| compound | symmetry | system | experiment | functional | remark | result |
|---|---|---|---|---|---|---|
| BeCdSi2Bi4 | I-4 | - | - | r2SCAN | - | density of states within about 0.2 eV of the Fermi level 0.025 states/eV per atom |
| molybdenum boron carbide | Cmcm | - | band gap = 0 eV (a metal, no gap) | HSE06 | - | calculated band gap 0.0 eV |
| Pm-3m NdZn(110) on Fm-3m CdF2(110) | - | - | - | r²SCAN+rVV10 | this method failed a lab check: work of separation | work of separation 2.27 J/m² |
| MgZn2S3 | P3m1 | +1% biaxial strain in the (0001) plane | - | PBEsol | - | lowest optical phonon at the zone centre (negative if imaginary) 60.46 cm⁻¹ |
| CsTbCdTe3 | Cmcm | - | - | r²SCAN+rVV10 and r²SCAN | - | electron Frohlich coupling 1.79; electron polaron binding 29 meV; electron polaron mass 0.77 m_e; hole Frohlich coupling 1.67; hole polaron binding 27 meV; hole polaron mass 0.62 m_e |
| NbTaTi | Fmm2 | - | - | r2SCAN | - | density 10.01 g/cm³; energy above competing phases 46 meV/atom; cohesive energy 6.32 eV/atom; states at Fermi level 1.38 per eV per atom |
| stannous sulfide | Pnma | - | smallest direct gap = 1.28 eV (orthorhombic puckered-layer (Pmcn), 300 K, polarized reflection/transmission), density = 5.08 g/cm³ (288 to 298 K) | HSEsol | - | calculated least direct gap 1.32 eV; density 5.27 g/cm³; energy above competing phases -84 meV/atom |
| KLiSe2Zn | I-4m2 | - | - | HSE06 | - | calculated least direct gap 2.92 eV; calculated band gap with spin-orbit coupling 2.79 eV |
| thiospinel CuIr2S4 | Fd-3m | - | - | r2SCAN | - | elastic constant (C11) 191 GPa; elastic constant (C12) 91.8 GPa; elastic constant (C44) 51.0 GPa |
| (111) Bi2CCa6 surface | Fm-3m | - | - | r2SCAN | - | work function 3.0 eV |
| PPdTi | - | (001)-oriented film, thickness: approx. 11 Å, indexing: ordered cell, substitution: V for outermost Ti | - | HSE06 | - | calculated band gap 0.0 eV |
| Pt2ZrAl | P63/mmc | - | - | r2SCAN | - | field gradient Vzz (Zr) -8.29 ×10²¹ V/m²; field gradient's asymmetry (Zr) 0.00; quadrupole coupling size (Zr) 35.3 MHz; highest NQR line (Zr) 10.6 MHz; field gradient Vzz (Al) 3.95 ×10²¹ V/m²; field gradient's asymmetry (Al) 0.00 |
| Ge5Si3 | R3m | - | - | PBEsol | without LO-TO splitting | top optical phonon 400 cm⁻¹ |
| CrIn3Ti4 | P4/mmm | - | - | r2SCAN | - | net moment 0.1 μB per atom |
| CrGa16Se16Sr7Te16 | P2 | - | - | HSEsol | - | density 5.12 g/cm³; energy above competing phases 37 meV/atom |
| CaSc3 | P-6m2 | - | - | r2SCAN | - | states at the Fermi level per eV per atom of its element (Ca 3d) 0.41; states at the Fermi level per eV per atom of its element (Sc 3d) 0.73 |
| B4Ba2O11Sc2 | C2/c | - | - | r2SCAN | - | elastic constant (C44) 14.9 GPa; elastic constant (C55) 49.2 GPa; elastic constant (C66) 47.3 GPa; elastic constant (C15) -12.3 GPa; elastic constant (C25) -25.6 GPa; elastic constant (C35) -2.3 GPa |
| Bi3Ge2La6Te | C2/m | - | - | r²SCAN+rVV10 | - | band centre from the Fermi level (filled shells, Te 5s) -11.34 eV; electrons per atom (filled shells, Te 5p) 4.4; band centre from the Fermi level (filled shells, Te 5p) -3.12 eV |
| O9Ti3V2 | C2/c | - | - | r²SCAN+U | - | shear modulus 100 GPa; Young's modulus 260 GPa |
| As4Ca3Pt2 | C2/m | - | - | r2SCAN | - | permittivity at 633 nm (ε1) 9.3; permittivity at 633 nm (ε2) 14 |
| orthorhombic ZnSiN2 | Pna21 | on the r2SCAN structure | - | PBE0 | - | calculated band gap 5.6 eV |
| As5P3 | P3m1 | - | - | r²SCAN+D3(BJ) | - | volume 23 Å³ per atom |
| Co2O14P4Si | C2/c | - | - | r²SCAN+U | - | energy above hull 0.0 meV/atom; density 3.27 g/cm³ |
| AlAu2Bi | R-3m | - | - | r2SCAN | - | colour CIELAB (L*) 88; colour CIELAB (a*) -3; colour CIELAB (b*) 3; colour CIELAB (C*) 4 |
| BiNb2Pd9 | P4/mmm | W_Nb center, 1 of 4 replaced | - | vdW-DF-cx | doubtful: it includes the strain energy of another functional's geometry | substitution energy 1.9 eV |
| strontium metaborate | Cccm | - | - | r2SCAN | - | field gradient Vzz (Sr) 12.4 ×10²¹ V/m²; field gradient's asymmetry (Sr) 0.02; quadrupole coupling size (Sr) 91.1 MHz; highest NQR line (Sr) 15.2 MHz; field gradient Vzz (B) -0.22 ×10²¹ V/m²; field gradient's asymmetry (B) 0.48 |
| Rb2AgCrCl6 | Fm-3m | neutral Rb-on-Ag antisite, 40-atom cell | - | r²SCAN+rVV10 | - | net spin moment of the cell 12 μB; largest spin moment on one atom 2.838 μB |
| Pb9Rb4 | P21/m | - | - | HSE06 | - | calculated band gap 0.6 eV |
| Li3YAs2 | P-3m1 | - | - | r²SCAN+SOC | - | energy of formation -1.2 eV per atom |
| Al2GeMgO6 | R3 | - | - | r2SCAN | - | volume 9 Å³ per atom |
| GaIr2 | P2/m | neutral V_Ir center | - | r2SCAN | - | change of the net moment by a vacancy 0.00 μB |
| CoCuSr2 | R3m | - | - | MACE-MPA-0 (machine-learned potential) | - | shear modulus (Hill average) 12.24 GPa; Young's modulus (Hill average) 31.22 GPa; elastic constant C11 59.51 GPa; elastic constant C12 18.61 GPa; elastic constant C13 10.47 GPa; elastic constant C33 27.75 GPa |